Calculated properties

[r²SCAN] UCoSn (space group P-62m, no. 189): Sn-site Vzz = 7.10 ×10²¹ V/m², quadrupole asymmetry parameter for tin = 0.95
[r²SCAN] Ag5Au3 (space group I-4m2, no. 119): free-carrier plasma frequency = 7.95 eV, Fermi velocity vF (rms) = 13.0 ×10⁵ m/s, bulk resistivity × electron mean free path = 10.6 ×10⁻¹⁶ Ω m², smallest principal plasma frequency = 7.73 eV, highest plasma frequency ωp in any direction = 8.38 eV, best-axis ρλ = 9.48 ×10⁻¹⁶ Ω m²
[PBEsol] Ni, substitutional chromium (Cr_{Ni}), substituted fraction x = 1/27 (remark: doubtful): density of states N(E) averaged over approximately EF ± 0.4 eV = 1.548 states/eV per atom, spin polarization P close to the Fermi level = -50.67 %, M_tot per cell = 12.3 μB, largest atomic spin magnetic moment = 0.899 μB
[r²SCAN] CaGeO3 perovskite (space group Pnma, no. 62): ΔEf = -2.47 eV per atom; vs experimental value: CaGeO3 (P-1): formation enthalpy = -1280 kJ/mol (298 K, thermochemical tables)
[HSE06] Sr4SeS3 (space group C2/m), F on S's site, site 4i at 0.25 0 0.75: charge-state transition level (+/0) referenced to the VBM = 3.22 eV, charge-state transition level (+/0) under the CBM = 0.05 eV
[r2SCAN+rVV10 with HSE06 band edges] InSb, indium on the antimony site (In_{Sb}) (remark: further charges may be stable): number of singly occupied orbitals in the 0 charge state = 0.00, number of singly occupied orbitals in the -1 charge state = 1
[r2SCAN+rVV10] RbLiUSe3 (space group Cmcm, no. 63): hole eff. mass (c direction) = 4.8 m0, hole effective mass along the a axis = 6.4 m0, hole effective mass along the b axis = 38 m0
[r2SCAN shifted to the HSE06 gap] IrSe2F (space group C2/m, no. 12): refractive index along the b axis at 589 nm = 2.77, n (λ = 589 nm, E at 46° to c) = 3.86, 589 nm refractive index along an indicatrix axis inclined at 41° to a = 4.82
[r²SCAN] D023 MnPd3 (space group I4/mmm): lattice vibrational free energy at 50 K = 27 meV atom⁻¹, lattice vibrational free energy at 100 K = 23 meV atom⁻¹, lattice vibrational free energy at 200 K = 2 meV atom⁻¹, lattice vibrational free energy at 298 K = -29 meV atom⁻¹, lattice vibrational free energy at 600 K = -170 meV atom⁻¹, lattice vibrational free energy at 1000 K = -416 meV atom⁻¹
[r²SCAN] Y2AlSi (space group P2_1/m, no. 11): nearest-neighbour bond length d(Al–Si) = 2.54 Å, nearest-neighbour bond length d(Y–Si) = 3.00 Å
[r²SCAN] Er(SeO3)F (space group P2_1/c, no. 14): Se-site Vzz = -36.4 ×10²¹ V/m², quadrupole asymmetry parameter for selenium = 0.20, F-site Vzz = 3.58 ×10²¹ V/m², quadrupole asymmetry parameter for fluorine = 0.58
[r2SCAN+U] RaNp2F11 (space group Ibam, no. 72): Ra-site Vzz = 3.87 ×10²¹ V/m², quadrupole asymmetry parameter for radium = 0.61
[r2SCAN+rVV10] LaTe2S (space group Cmcm, no. 63): density of states at the Fermi energy including spin-orbit interaction = 0.16 per eV per atom
[r2SCAN+rVV10 with HSE06 band edges] Ga4AlSb5 (space group R3m), Al vacancy: charge-state transition level (+/0) referenced to the VBM = 0.02 eV, charge-state transition level (+/0) under the CBM = 0.95 eV, charge-state transition level (0/-) referenced to the VBM = 0.02 eV, charge-state transition level (0/-) under the CBM = 0.94 eV, charge-state transition level (-/2-) referenced to the VBM = 0.20 eV, charge-state transition level (-/2-) under the CBM = 0.76 eV
[EAM (force field)] TaNi (space group P4/nmm, no. 129): min. optical phonon freq. at Γ (imag. as negative) = 109.5 cm-1
[r²SCAN] Rh4CuAl3 (space group R-3m): theoretical E_gap = 0.00 eV
[HSE06] GeVTe3 (space group P-1, no. 2): theoretical E_gap = 0.90 eV
[r²SCAN] Sm3GaO6 (space group Cmc2_1, no. 36) (remark: signs depend on the cell's orientation): r33 (ionic) = 1.44 pm/V, r23 (ionic) = -0.92 pm/V, r51 (ionic) = -0.84 pm/V, r13 (ionic) = -0.69 pm/V, r42 (ionic) = -0.54 pm/V
[r2SCAN+rVV10] Ca3La2UP6 (space group C2/m, no. 12): n-type DOS effective mass = 9.2 m0, effective density of states in the conduction band at 300 K = 7e+20 per cm³, energy difference between the first and second conduction bands = 0.12 eV, hole effective mass mh* = 1.1 m0, valence-band density-of-states effective mass = 1.8 m0, effective density of states at the valence band edge at 300 K = 6.1e+19 per cm³
[r²SCAN] Sr2EuCu2RuO8 (space group P4/mmm, no. 123), Ru-99 Moessbauer spectrometry: Ru isomer shift relative to Ru metal = 0.02 mm/s, Ru quadrupole coupling constant = -1.02 mm/s, Ru-site Vzz = -13.2 ×10²¹ V/m², quadrupole asymmetry parameter for ruthenium = 0.00
[r²SCAN] Pa5Zr (space group C2/m): average Pa Bader charge = -0.10 e, average Zr Bader charge = 0.49 e
[r²SCAN] Hf4SiC2 (space group Cmcm): real part of the dielectric constant at a wavelength of 633 nm = 4.9, absorptive part ε2 of the complex permittivity for 633 nm light = 13
[r²SCAN] CaAu6Al3 (space group P1, no. 1): nearest-neighbour bond length d(Au–Al) = 2.48 Å, nearest-neighbour bond length d(Ca–Au) = 3.04 Å
[r²SCAN] Sc5Mg2RhPt2 (space group P4/mbm): ε2 at 0.5 eV excluding the intraband (Drude) term = 91, ε2 at 0.75 eV excluding the intraband (Drude) term = 54, ε2 at 1 eV excluding the intraband (Drude) term = 32, ε2 at 1.25 eV excluding the intraband (Drude) term = 25, ε2 at 1.5 eV excluding the intraband (Drude) term = 23, ε2 at 2 eV excluding the intraband (Drude) term = 18